Compound, Symmetry, System, lab value, Theory, Remark, Result
tetragonal Ta5Mo2 (001), I4/mmm, slab thickness = 11.4 Å, -, PBEsol+DMFT, -, electronic heat capacity coefficient γ 16.527 mJ/(mol K²)
tetragonal CuAl2Ru2, P4/m, 1/1 superlattice, -, PBEsol+DMFT, -, electronic heat capacity coefficient γ 10.660 mJ/(mol K²)
TaNbSe6, Pm, -, -, "r2SCAN+rVV10, harmonic", -, ratio of the lowest phonon gap's upper edge to its lower (1 if there is no gap) by r2SCAN 1; zero-point energy by r2SCAN 29.5 meV per atom; vibrational entropy at 298 K by r2SCAN 276.8 J/(mol K)
tetragonal Ni15Cu4Ge, P4/mmm, -, -, r2SCAN, -, energy above hull 51 meV/atom; cohesive energy 4.46 eV/atom; states at Fermi level 0.74 per eV per atom; unenhanced Sommerfeld coefficient 34.8 mJ/(mol K²); density 9.31 g/cm³
orthorhombic ZnMnGeO4, Pnma, -, -, r2SCAN+U, -, vibrational entropy (50 K) 9.1 J/(mol K); vibrational entropy (100 K) 37.1 J/(mol K); vibrational entropy (200 K) 96.6 J/(mol K); vibrational entropy (298 K) 146.3 J/(mol K); vibrational entropy (600 K) 252.0 J/(mol K); vibrational entropy (1000 K) 336.7 J/(mol K)
"Al2O3-BaO glass (42.9 mol% Al2O3, balance BaO)", -, -, -, r2SCAN+rVV10, a learned potential made the glass, vibrational entropy at 300 K 2.55 k_B per atom; zero-point energy 72.9 meV/atom
hexagonal Co6BSiGe, P-6, -, -, PBEsol+DMFT, -, electronic heat capacity coefficient γ 60.246 mJ/(mol K²)
orthorhombic Cu3TaS2Te2, Cmm2, -, -, r2SCAN, -, mean linear thermal expansion coefficient at 300 K 13.83 10⁻⁶/K; mean Grüneisen parameter at 300 K 0.978; heat capacity at constant pressure at 300 K 188.96 J/(mol K); entropy at 298.15 K 285.12 J/(mol K)
corundum-type Ti2O3, -, +1.5% uniaxial deformation along [1-100], -, PBEsol+DMFT, -, electronic heat capacity coefficient γ 6.265 mJ/(mol K²)
VIr5Ga4, P4/mmm, -, -, r2SCAN, -, energy above hull 68 meV/atom; cohesive energy 5.63 eV/atom; states at Fermi level 0.35 per eV per atom; unenhanced Sommerfeld coefficient 8.2 mJ/(mol K²); density 15.47 g/cm³; formation energy with spin-orbit coupling -0.438 eV/atom
orthorhombic GeI3Br4, Amm2, -, -, r2SCAN+rVV10, -, cohesive energy 2.17 eV/atom; states at Fermi level 0.06 per eV per atom; unenhanced Sommerfeld coefficient 1.20 mJ/(mol K²); density 4.11 g/cm³; formation energy with spin-orbit coupling -0.376 eV/atom
monoclinic Ti2IrS6, C2/m, -, -, r2SCAN+rVV10, -, energy above hull 71 meV/atom; cohesive energy 5.10 eV/atom; states at Fermi level 0.26 per eV per atom; unenhanced Sommerfeld coefficient 5.40 mJ/(mol K²); density 4.66 g/cm³; formation energy with spin-orbit coupling -1.117 eV/atom
hexagonal ScPdSn, P-62m, -, -, r2SCAN, -, energy above hull 69 meV/atom; cohesive energy 4.61 eV/atom; states at Fermi level 0.59 per eV per atom; unenhanced Sommerfeld coefficient 4.17 mJ/(mol K²); density 7.54 g/cm³; formation energy with spin-orbit coupling -0.808 eV/atom
monoclinic Na2CdRh2O6, C2/m, -, -, r2SCAN, -, energy above hull 71 meV/atom; cohesive energy 4.02 eV/atom; states at Fermi level 0.37 per eV per atom; unenhanced Sommerfeld coefficient 9.7 mJ/(mol K²); density 5.58 g/cm³
tetragonal CaMnRhGe2, I-4m2, -, -, r2SCAN, -, energy above hull 32 meV/atom; cohesive energy 4.36 eV/atom; states at Fermi level 0.45 per eV per atom; unenhanced Sommerfeld coefficient 5.30 mJ/(mol K²); density 6.34 g/cm³
hexagonal Hf6CoP2, P-62m, -, -, r2SCAN, -, energy above hull 49 meV/atom; cohesive energy 6.31 eV/atom; states at Fermi level 0.57 per eV per atom; unenhanced Sommerfeld coefficient 12.15 mJ/(mol K²); density 12.34 g/cm³; formation energy with spin-orbit coupling -0.795 eV/atom
"Ta2O5-Al2O3 glass (48 mol% Al2O3, balance Ta2O5)", -, -, -, r2SCAN+rVV10, a learned potential made the glass, vibrational entropy at 300 K 2.08 k_B per atom; zero-point energy 80.1 meV/atom
Hf2Ni3PdAl2, P-4m2, -, -, r2SCAN, -, energy above hull 38 meV/atom; cohesive energy 5.41 eV/atom; states at Fermi level 0.65 per eV per atom; unenhanced Sommerfeld coefficient 12.24 mJ/(mol K²); density 9.96 g/cm³; formation energy with spin-orbit coupling -0.667 eV/atom
rhombohedral Pd3AuSb8 (0001), R-3, slab thickness = 3.8 Å, -, PBEsol+DMFT, -, electronic heat capacity coefficient γ 14.12 mJ/(mol K²)
Sc2AlN, C2/c, -, -, r2SCAN, -, energy above hull 116 meV/atom; cohesive energy 5.35 eV/atom; states at Fermi level 0.33 per eV per atom; unenhanced Sommerfeld coefficient 3.16 mJ/(mol K²); density 3.37 g/cm³
Cu2ZnGeTe2S2, Fmm2, -, -, r2SCAN, -, vibrational entropy (50 K) 40.0 J/(mol K); vibrational entropy (100 K) 108.0 J/(mol K); vibrational entropy (200 K) 215.2 J/(mol K); vibrational entropy (298 K) 288.0 J/(mol K); vibrational entropy (600 K) 422.4 J/(mol K); vibrational entropy (1000 K) 524.0 J/(mol K)
tetragonal BaIn6Sn2, P4/mmm, -, -, r2SCAN, -, energy above hull 93 meV/atom; cohesive energy 2.75 eV/atom; states at Fermi level 0.45 per eV per atom; unenhanced Sommerfeld coefficient 9.54 mJ/(mol K²); density 6.64 g/cm³; formation energy with spin-orbit coupling -0.196 eV/atom
rhombohedral Sr2Ag16In, R3m, -, -, r2SCAN, -, energy above hull 18 meV/atom; cohesive energy 2.85 eV/atom; states at Fermi level 0.35 per eV per atom; unenhanced Sommerfeld coefficient 15.8 mJ/(mol K²); density 8.69 g/cm³
orthorhombic LaYMgO4, Pnma, -, -, "PET-MAD, harmonic, on a structure that the potential relaxed and DFT didn't", -, ratio of the lowest phonon gap's upper edge to its lower (1 if there is no gap) by a learned potential 1; zero-point energy by a learned potential 56.6 meV per atom; vibrational entropy at 298 K by a learned potential 153.3 J/(mol K)
TiAl2, Pmmn, -, -, PBEsol+DMFT, -, electronic heat capacity coefficient γ 5.982 mJ/(mol K²)
L12 Cu3Al, -, -, -, r2SCAN, -, vibrational entropy (50 K) 8.0 J/(mol K); vibrational entropy (100 K) 34.8 J/(mol K); vibrational entropy (200 K) 85.2 J/(mol K); vibrational entropy (298 K) 120.4 J/(mol K); vibrational entropy (600 K) 187.6 J/(mol K); vibrational entropy (1000 K) 238.0 J/(mol K)
LaRh5SbP2, P4/mmm, -, -, r2SCAN, -, energy above hull 78 meV/atom; cohesive energy 5.36 eV/atom; states at Fermi level 0.31 per eV per atom; unenhanced Sommerfeld coefficient 6.57 mJ/(mol K²); density 8.42 g/cm³; formation energy with spin-orbit coupling -0.860 eV/atom
Si0.7N0.3 glass (ρ = 2.320 g/cm³), -, -, -, r2SCAN+rVV10, a learned potential made the glass, vibrational entropy at 300 K 1.89 k_B per atom; zero-point energy 81.3 meV/atom
triclinic AgCu2RuF8, P-1, -, -, r2SCAN, -, isochoric heat capacity (50 K) 68 J/(mol K); isochoric heat capacity (100 K) 142 J/(mol K); isochoric heat capacity (200 K) 224 J/(mol K); isochoric heat capacity (298 K) 259 J/(mol K); isochoric heat capacity (600 K) 288 J/(mol K); isochoric heat capacity (1000 K) 295 J/(mol K)
monoclinic MnGe, C2/m, -, MnGe (P213): Sommerfeld coefficient = 16 mJ/(mol K²), r2SCAN, -, energy above hull 53 meV/atom; cohesive energy 3.66 eV/atom; states at Fermi level 0.33 per eV per atom; unenhanced Sommerfeld coefficient 1.54 mJ/(mol K²); density 6.54 g/cm³
tetragonal Sc4TiCd5, P4/mmm, "(110) plane strained biaxially by +1%, remaining dimensions unchanged", -, PBEsol+DMFT, -, electronic heat capacity coefficient γ 29.43 mJ/(mol K²)
monoclinic NiRu2Ir2, C2/c, -, -, r2SCAN, -, energy above hull 62 meV/atom; cohesive energy 6.28 eV/atom; states at Fermi level 1.05 per eV per atom; unenhanced Sommerfeld coefficient 12.30 mJ/(mol K²); density 16.14 g/cm³; formation energy with spin-orbit coupling 0.011 eV/atom